Formula  Symmetry  System  Method  Remark  Result  observed
Mg₄Cd₅HgTe₁₀  C222  -  HSE  -  density 5.112 g/cc; mean nearest-neighbour (NN) spacing 2.815 Å; lattice parameter along the a axis 6.533 Å; unit-cell edge length b 32.51 Å; lattice constant c 6.533 Å; mean bond length at the Cd site for 4-fold coordination 2.840 Å  -
Si/a-Ta₀.₆P₀.₄O₂.₅ interface  -  -  r²SCAN with hybrid band edges  a learned potential made the glass; this method failed its lab check  CBO (Ta₀.₆P₀.₄O₂.₅ relative to Si) 1.195 eV; VBO (hole barrier) 3.993 eV  -
Au₂CuIn  Fm3̄m  -  HSE  doubtful: it includes the strain energy of another functional's geometry  energy relative to the Pmmn phase 10.35 meV atom⁻¹  -
CoPuO₄  Cmmm  -  r²SCAN+U  -  heat of formation -2.28 eV atom⁻¹  -
Y₄Te₇  P4̄2m  -  r²SCAN+rVV10  -  reflectivity at 450 nm 38 %; reflectivity at 550 nm 29 %; reflectivity at 633 nm 26 %; reflectivity at 650 nm 25 %  -
orthorhombic GeS  -  -  r²SCAN+rVV10  -  percent change in lattice parameter a per 1% change in volume 0.48; Δb/b (%) per 1% ΔV/V -0.03; per cent change in c-axis length for a unit-cell volume change of 1 per cent 0.55  -
Sr₂MgZn₂Sn₂(PO₄)₄  P1  -  r²SCAN  -  stiffness coefficient c11 82.1 GPa; stiffness coefficient c12 31.2 GPa; stiffness coefficient c13 33.8 GPa; stiffness coefficient c22 67.6 GPa; stiffness coefficient c23 30.7 GPa; stiffness coefficient c33 89.8 GPa  -
Fe₂WAl  Fm3̄m  -  r²SCAN  -  B_0 187 GPa  -
Zr2S3  C2/m  (10-1) surface  the study of adsorption in HSE06+D4 (starting from r²SCAN's structures)  -  HSE06+D4 adsorption energy of hydrogen 0.40 eV  -
beta-cristobalite SiO₂  I4̄2d  -  BEEF-vdW  -  elastic stiffness c33 91.14 GPa; elastic stiffness c44 25.14 GPa; isotropic Poisson ratio (VRH) 0.103; polycrystalline longitudinal sound velocity 5.660 km/s; polycrystalline transverse sound velocity 3.766 km/s; Debye temperature from elastic wave velocities 496.0 K  SiO2 (amorphous): Poisson's ratio 0.17 (glass), longitudinal speed of sound 5.968 km/s (293 K, fused silica), transverse speed of sound 3764 m/s (293 K, fused silica); SiO2 (α, P3121): Debye temperature 572 K (calorimetric, from low-temperature specific heat)
AlPO4  P63mc  -  r²SCAN  -  n (E ⊥ c) 1.396; refractive index for light polarized along the c axis 1.398  AlPO4 (P3121): refractive index 1.524 (powder, at 589 nm, in the basal plane, grain immersion in white light); AlPO4 (phase not stated): refractive index 1.5174 (single crystal, at 1600 nm, along c, 298 K)
C₁₄H₁₆Cl₂N₂O₆  P1̄  under an applied pressure of 1.5 GPa  r²SCAN+D3(BJ)  -  volume per atom 8.6 Å³ per atom  C14H16Cl2N2O6 (P-1) at ambient pressure: volume 9.91 Å³/atom (180 K, diffraction)
CaZnGe₂O₆  C2/c  at T = 600 K  r²SCAN  -  wavenumber below which vibrational modes carry 50% of the heat current 57 cm-1; wavenumber below which vibrational modes carry 90% of the heat current 182 cm-1  -
NbCo3Si5  I-4m2  -  HSE  -  calculated energy band gap 0.00 eV  -
FeCoMn  Pnma  +1% uniaxial strain along [010]  HSE12s  -  electronic DOS in a window of about ±0.4 eV centered on the Fermi energy 0.600 states/eV per atom; energy relative to the unstrained structure 0.807 meV atom⁻¹; applied uniaxial stress (σ > 0 for tension) 2.666 GPa  -
Mo₂CrNbN₄  P3̄m1  -  HSE12s  without LO-TO splitting  ω_max(Γ) 725 cm-1  -
V₈CrW₃  C2/m  -  r²SCAN  -  polycrystalline longitudinal sound velocity 5.554 km/s; polycrystalline transverse sound velocity 2.494 km/s; Debye temperature from elastic wave velocities 349.4 K  -
MgBeSn2As4  I-4  interstitial Ni  the study of a defect (r²SCAN+rVV10, against HSE06's band edges)  -  E_form (mid-gap Fermi level, growth conditions favoring the defect) 1.66 eV; interstitial formation energy at mid-gap (elemental reference) 1.12 eV  -
MgPb₂As₂  Cmc2₁  -  r²SCAN+rVV10  -  volume per atom 27.1 Å³ per atom  -
a-Si₀.₃₈B₀.₃₇H₀.₂₅ (2.259 g/cm3)  -  -  r²SCAN+rVV10  a learned potential made the glass  modulus of elasticity in tension 121.996 GPa; ⟨CN⟩ 5.019; mean nearest-neighbour bond distance 2.008 Å; formation energy per atom 0.164 eV atom⁻¹; pressure (p) 6.102 GPa  -
CuRh2O4  Fd-3m  -  r²SCAN+U  -  plasma frequency 1.78 eV; Fermi velocity v_F (rms) 1.38 ×10⁵ m/s; ρ·λ 22.7 ×10⁻¹⁶ Ω m²; degree of transport spin polarisation -100 %  -
Ag₂InBS₄  I4̄  at T = 300 K  r²SCAN  -  cubic-to-harmonic force ratio in percent at classical thermal displacements 19; Γ_4ph as a percentage of Γ_total for heat-carrying phonons 30; Wigner coherence term as a percentage of total κ_L 20  -
GaIrSe3  Pnma  -  r²SCAN  -  effective mass of holes in the c direction 0.67 m_0; m_h* along a 1.2 m_0; hole effective mass along b 1.7 m_0  -
Nb₄Rh₅As₅  I4̄  Sb substituting for As (8-fold site), 1/15 substitution  optB88-vdW  -  calculated widest band gap in the vicinity of the Fermi level 0.777 eV; calculated electronic gap between occupied and empty levels 0.777 eV  -